First-principles data

a learned potential, at 300 K with vibrations, on a structure that the potential relaxed and DFT didn't gives NbO (space group Pm-3m) a volume at 300 K with vibrations by a learned potential of 12.39 Å³ per atom. When it is measured, the volume is 12.44 Å³/atom (diffraction).